DFT results

| Compound | Space group | Case | Theory | Remark | Result | lab value |
|---|---|---|---|---|---|---|
| CaGa2As2 | R-3m | arsenic vacancy (V_As), in the growth regime where the defect forms most readily | r2SCAN with HSE06 band edges | - | formation energy with Fermi level in mid gap 1.60 eV | - |
| Cu2BeGeSe4 | I-42m | (110) surface, BeGeSe2 termination above Se | r2SCAN meta-GGA | - | work function 5.59 eV | - |
| SrZrSi2O7 | C2 | - | HSE06 hybrid DFT | - | electronic permittivity 3.07; refractive index 1.75; birefringence 0.044; reflectance below the gap 0.075; electronic polarisability 13.8 Å³ per formula unit | - |
| ScInN2 | I41/amd | - | PET-MAD-S 1.6+D3(BJ) (machine-learned potential) | - | bulk modulus 200 GPa | - |
| RbTmS2 | R-3m | (10-11) surface, ending in half a plane of Rb over S | r2SCAN+rVV10 | - | surface energy 0.70 J/m2 | - |
| BaCaCo2F8 | P-1 | (110) surface, ending in 2 F over F, from the bulk band edges | r2SCAN+U | - | surface ionization energy 6.71 eV | - |
| MoTeS | R3m | - | r2SCAN+rVV10 shifted to the HSE06 gap | - | refractive index at long wavelengths 3.79; electronic permittivity 14.4; refractive index at 589 nm 4.83; birefringence at long wavelengths 0.830; birefringence at 589 nm 1.433; onset of direct absorption at 1 per μm 1.80 eV | - |
| beta-UO3 | P21 | - | r2SCAN+rVV10 | it relaxed far from the starting structure | volume 14.3 Å³/atom | UO3 (Pm-3m): volume = 18.06 Å³/atom (diffraction) |
| Cs3KMg2F9 | P-3m1 | - | r2SCAN meta-GGA | - | mean Bader basin volume (Cs) 31.1 Å³; mean Bader basin volume (K) 17.2 Å³; mean Bader basin volume (Mg) 4.6 Å³; mean Bader basin volume (F) 14.9 Å³ | - |
| Co4Ni6CuRu | I4/mmm | - | DFT (PBEsol) | - | formation energy 0.09 eV/atom | - |
| ScCl3·6H2O | P21/c | - | r2SCAN+rVV10 | - | elastic constant (C11) 33.7 GPa; elastic constant (C12) 16.1 GPa; elastic constant (C13) 13.7 GPa; elastic constant (C22) 29.2 GPa; elastic constant (C23) 11.9 GPa; elastic constant (C33) 26.5 GPa | - |
| BeGaAsTe | Pmn21 | - | r2SCAN+rVV10 | without LO-TO splitting | highest zone-center phonon 536 cm-1 | - |
| Co2Ge3O8 | C2/m | - | DFT (PBEsol) | - | lowest optical phonon at the zone centre (negative if imaginary) 147.0 cm⁻¹ | - |
| Ag3NbSe2S2 | Cmm2 | chromium substitutional on niobium (Cr_Nb) | HSE06 hybrid DFT | - | transition level above valence band (0/-1) 0.38 eV; transition level below conduction band (0/-1) 1.91 eV | - |
| CsCaICl2 | P4/mmm | - | r2SCAN+rVV10 | - | energy above hull 43 meV/atom; cohesive energy 3.79 eV/atom; density 3.43 g/cm³; formation energy with spin-orbit coupling -2.374 eV/atom | - |
| PdAuIn2 | P4/mmm | - | DFT (PBEsol) | doubtful | density of states within about 0.4 eV of the Fermi level 0.269 states/eV per atom | - |
| CsRb3Pb4Br12 | Im-3m | - | HSE06 hybrid DFT | doubtful: the cell and its end members may not have kept one structure | energy of mixing from CsPbBr3 and RbPbBr3 in the Pm-3m structure -0.025 meV/atom | - |
| Ca5In2N4 | Cmce | - | r2SCAN meta-GGA | - | electrons per atom (filled shells, In 5s) 1.1; band centre from the Fermi level (filled shells, In 5s) -6.18 eV; electrons per atom (filled shells, In 5p) 1.8; band centre from the Fermi level (filled shells, In 5p) -2.88 eV; electrons per atom (filled shells, N 2p) 4.6; band centre from the Fermi level (filled shells, N 2p) -2.24 eV | - |
| CoPtNi6 | P-6m2 | - | PET-OMat-S (machine-learned potential) | - | formation energy 0.00 eV/atom | - |
| F-43m boron arsenide (111)B/P63/mmc potassium phosphide (0001) interface, coincidence cell 3 | - | - | r2SCAN+rVV10 | - | work of separation 1.08 J/m²; shortest distance across 3.26 Å | - |
| LaCuSnSe3 | P21/m | - | r2SCAN + spin-orbit coupling | - | r2SCAN gap with the coupling 1.20 eV | - |
| CaMn4C4 | I4/m | (130) surface | r2SCAN meta-GGA | - | work function 3.36 eV | - |
| Nb2NiS4 | C2/m | - | r2SCAN meta-GGA | - | electrons per atom (filled shells, Ni 3d) 8.6; band centre from the Fermi level (filled shells, Ni 3d) -2.67 eV; electrons per atom (filled shells, Nb 4d) 4.1; band centre from the Fermi level (filled shells, Nb 4d) -3.20 eV; electrons per atom (filled shells, S 3p) 4.5; band centre from the Fermi level (filled shells, S 3p) -4.19 eV | - |
| Cu3Co3Te8 | R-3m | - | r2SCAN meta-GGA | - | calculated band gap 0.00 eV | - |
| K2Co2Cl7 | P21 | - | r2SCAN+U+rVV10 | - | electrons per atom (filled shells, K 3p) 6.0; band centre from the valence band top (filled shells, K 3p) -11.52 eV; electrons per atom (filled shells, Co 3d) 7.2; band centre from the valence band top (filled shells, Co 3d) -3.26 eV; electrons per atom (filled shells, Cl 3p) 5.6; band centre from the valence band top (filled shells, Cl 3p) -1.71 eV | - |
| Ti7WN8 | Fm-3m | - | r2SCAN meta-GGA | - | density 6.86 g/cm³; cohesive energy 6.65 eV/atom; states at Fermi level 0.41 per eV per atom | - |
| LaY15O24 | C2 | electrons | r2SCAN + spin-orbit coupling | - | Seebeck coefficient at 300 K (doping 1e+18 per cm³) -424 μV/K; Seebeck coefficient at 300 K (doping 1e+19 per cm³) -232 μV/K; Seebeck coefficient at 300 K (doping 1e+20 per cm³) -80 μV/K; Seebeck coefficient at 300 K (doping 1e+21 per cm³) -4 μV/K | - |
| BaLa4Cu5O12 | P4/m | - | r2SCAN and HSE06 | - | electronic permittivity 5.13; ionic permittivity 17.1; refractive index 2.27; birefringence 0.084; reflectance below the gap 0.150; electronic polarisability 39.9 Å³ per formula unit | - |
| Cu3MgTe4 | P-43m | - | r2SCAN meta-GGA | - | nearest neighbours (Cu–Te) 2.61 Å; nearest neighbours (Mg–Te) 2.75 Å | - |
| CoPtSe4 | P2/m | uniaxially strained by +3% along [010], zero transverse strain | PBEsol+DMFT | - | largest lasting moment of a d shell in the paramagnet 0.092 μB; largest instantaneous moment of a d shell 1.350 μB; mass enhancement of the quasiparticles 1.130 | - |
| Li3PaSn2Te6 | C2/m | - | HSE06 hybrid DFT | - | calculated least direct gap 1.22 eV; calculated band gap with spin-orbit coupling 0.97 eV; calculated least direct gap with spin-orbit coupling 1.07 eV | - |
| Sr4SBr6 | P42/nmc | - | r2SCAN+rVV10 | - | mean Bader charge (Sr) 1.59 e; mean Bader charge (S) -1.50 e; mean Bader charge (Br) -0.81 e | - |